Al1 Ge2 Ir1 Ni1 (P4mm, no. 99) by r2SCAN meta-GGA (remark: the magnetic order is undecided) → highest magnetic moment on any atom 0.33 μB, net magnetization 0.00 T, modulus of the electron spin polarization P(EF) 0.00 %, E(lowest non-FM order) − E(FM) -1 meV per magnetic atom
Cu2 Mg1 O3 (Pmmn, no. 59) by r2SCAN meta-GGA → highest magnetic moment on any atom 0.56 μB, net magnetization 0.00 T, E(lowest non-FM order) − E(FM) -115 meV per magnetic atom [expt.: ordered moment = 0.32 μB (for Cu, very low temperature)]
Ag8 Al5 F28 K2 Mn1 (P2/m, no. 10) by r²SCAN+rVV10 (remark: the magnetic order is undecided) → highest magnetic moment on any atom 3.30 μB, net magnetization 0.08 T, E(lowest non-FM order) − E(FM) 0.0 meV per magnetic atom
Fe1 Mo1 Si1 (Cmcm, no. 63) by r2SCAN meta-GGA → highest magnetic moment on any atom 1.80 μB, net magnetization 0.00 T, modulus of the electron spin polarization P(EF) 0.00 %, E(lowest non-FM order) − E(FM) -13 meV per magnetic atom
Ba16 Mo8 O48 Sc7 Zn1 (Fmmm, no. 69) by r²SCAN+U (remark: the magnetic order is undecided) → highest magnetic moment on any atom 0.52 μB, net magnetization 0.03 T
Cu4 O4 Sn1 (P1, no. 1) by r²SCAN+rVV10 → highest magnetic moment on any atom 0.60 μB, net magnetization 0.00 T, modulus of the electron spin polarization P(EF) 0.00 %, E(lowest non-FM order) − E(FM) -70 meV per magnetic atom
N2 O1 Sc6 (P-3m1, no. 164) by r2SCAN meta-GGA → highest magnetic moment on any atom 0.15 μB, net magnetization 0.00 T, modulus of the electron spin polarization P(EF) 0.00 %, E(lowest non-FM order) − E(FM) -8 meV per magnetic atom
Ga1 Ti3 Zn2 (Cmmm, no. 65) by r²SCAN+rVV10 → highest magnetic moment on any atom 0.81 μB, net magnetization 0.00 T, modulus of the electron spin polarization P(EF) 0.00 %, E(lowest non-FM order) − E(FM) -9 meV per magnetic atom
Ni1 Sc2 Se5 (Cm, no. 8) by r²SCAN+rVV10 (remark: the magnetic order is undecided) → highest magnetic moment on any atom 0.62 μB, net magnetization 0.02 T, modulus of the electron spin polarization P(EF) 47 %, E(lowest non-FM order) − E(FM) 0.0 meV per magnetic atom
Ag1 Ge2 O48 Si21 (P1, no. 1) by r2SCAN meta-GGA → highest magnetic moment on any atom 0.32 μB, net magnetization 0.01 T
Ba2 La12 Pd1 Te13 (R-3, no. 148) by r²SCAN+rVV10 (remark: the magnetic order is undecided) → highest magnetic moment on any atom 0.06 μB, net magnetization 0.01 T, modulus of the electron spin polarization P(EF) 7 %
AgCrO4 (P-1) by r²SCANh → highest magnetic moment on any atom 0.48 μB, net magnetization 0.00 T, E(lowest non-FM order) − E(FM) -15 meV per magnetic atom
B1 Mn3 Os1 (P4mm, no. 99) by r2SCAN meta-GGA → highest magnetic moment on any atom 2.79 μB, net magnetization 0.00 T, modulus of the electron spin polarization P(EF) 0.00 %, E(lowest non-FM order) − E(FM) -165 meV per magnetic atom
Ba4 Ir2 O12 Ti1 (P63mc, no. 186) by r2SCAN meta-GGA (remark: the magnetic order is undecided) → highest magnetic moment on any atom 0.99 μB, net magnetization 0.00 T
TiMn6Ge6 (P6/mmm) by r2SCAN meta-GGA → highest magnetic moment on any atom 2.43 μB, net magnetization 0.84 T, modulus of the electron spin polarization P(EF) 14 %, E(lowest non-FM order) − E(FM) 5 meV per magnetic atom
O6 Rb1 Ru2 (Fd-3m, no. 227) by r2SCAN meta-GGA → highest magnetic moment on any atom 1.04 μB, net magnetization 0.00 T, modulus of the electron spin polarization P(EF) 0.00 %, E(lowest non-FM order) − E(FM) -52 meV per magnetic atom
ZnCoO2 (P3m1) by r²SCAN+U → highest magnetic moment on any atom 2.46 μB, net magnetization 0.00 T, E(lowest non-FM order) − E(FM) -51 meV per magnetic atom
Cu2 Ni1 O4 Sn1 (P2/m, no. 10) by r2SCAN meta-GGA → highest magnetic moment on any atom 1.63 μB, net magnetization 0.00 T, E(lowest non-FM order) − E(FM) -6 meV per magnetic atom
Ba1 Co1 In1 O4 (P21/m, no. 11) by r²SCAN+U → highest magnetic moment on any atom 1.73 μB, net magnetization 0.00 T, E(lowest non-FM order) − E(FM) -48 meV per magnetic atom
Ba6 Cs1 O18 Ru4 Ti1 (P3m1, no. 156) by r²SCAN+rVV10 → highest magnetic moment on any atom 1.37 μB, net magnetization 0.00 T, E(lowest non-FM order) − E(FM) -55.9 meV per magnetic atom
Cr3 Ga1 O6 (Pna21, no. 33) by HSE06 hybrid DFT → highest magnetic moment on any atom 2.39 μB, net magnetization 0.00 T, E(lowest non-FM order) − E(FM) -20 meV per magnetic atom
FeAlSb (P3m1) by r²SCAN+rVV10 → highest magnetic moment on any atom 2.33 μB, net magnetization 0.00 T, modulus of the electron spin polarization P(EF) 0.00 %, E(lowest non-FM order) − E(FM) -81 meV per magnetic atom
F7 Fe1 Re1 (C2/c, no. 15) by r²SCAN+U+rVV10 → highest magnetic moment on any atom 3.54 μB, net magnetization 0.00 T, E(lowest non-FM order) − E(FM) -39 meV per magnetic atom
Cu1 Mg1 Ni2 O4 (I4/mcm, no. 140) by r²SCAN+U → highest magnetic moment on any atom 1.66 μB, net magnetization 0.00 T, E(lowest non-FM order) − E(FM) -76 meV per magnetic atom
Al1 Co2 V1 (Fm-3m, no. 225) by r2SCAN meta-GGA → highest magnetic moment on any atom 1.12 μB, net magnetization 0.50 T, modulus of the electron spin polarization P(EF) 100 %, E(lowest non-FM order) − E(FM) 98 meV per magnetic atom [expt.: ordered moment = 0.92 μB (for Co), saturation moment per atom = 0.4875 μB]
Fe2 Ga1 Ge1 (P4/mmm, no. 123) by r2SCAN meta-GGA → highest magnetic moment on any atom 2.65 μB, net magnetization 0.00 T, modulus of the electron spin polarization P(EF) 0.00 %, E(lowest non-FM order) − E(FM) -34 meV per magnetic atom
C6 Ga3 Mn4 Mo3 Sc2 (P-62m, no. 189) by r2SCAN meta-GGA → highest magnetic moment on any atom 2.87 μB, net magnetization 0.00 T, modulus of the electron spin polarization P(EF) 0.00 %, E(lowest non-FM order) − E(FM) -23 meV per magnetic atom
Co1 Zr2 (I4/mcm, no. 140) by r2SCAN meta-GGA → highest magnetic moment on any atom 0.87 μB, net magnetization 0.00 T, modulus of the electron spin polarization P(EF) 0.00 %, E(lowest non-FM order) − E(FM) -20 meV per magnetic atom
Ca2 Mn3 O8 (C2/m, no. 12) by r2SCAN meta-GGA → highest magnetic moment on any atom 2.51 μB, net magnetization 0.00 T, E(lowest non-FM order) − E(FM) -11 meV per magnetic atom [expt.: ordered moment = 2 μB (for Mn, 4 K, neutron powder diffraction)]
Li2 Mo3 Ni2 O12 (P-1, no. 2) by r²SCAN+U → highest magnetic moment on any atom 1.70 μB, net magnetization 0.00 T, E(lowest non-FM order) − E(FM) -1.6 meV per magnetic atom
Al3 Co9 Ti4 (Pm-3m, no. 221) by r2SCAN meta-GGA → highest magnetic moment on any atom 2.26 μB, net magnetization 0.58 T, modulus of the electron spin polarization P(EF) 67 %, E(lowest non-FM order) − E(FM) 15 meV per magnetic atom
Fe1 Li1 O4 Ti1 (Imma, no. 74) by r²SCANh → highest magnetic moment on any atom 3.98 μB, net magnetization 0.00 T, E(lowest non-FM order) − E(FM) -15 meV per magnetic atom [expt.: Fe1 Li1 O4 Ti1 (spinel, Fd-3m): saturation moment per atom = 0.02 μB (quenched from 1000 °C)]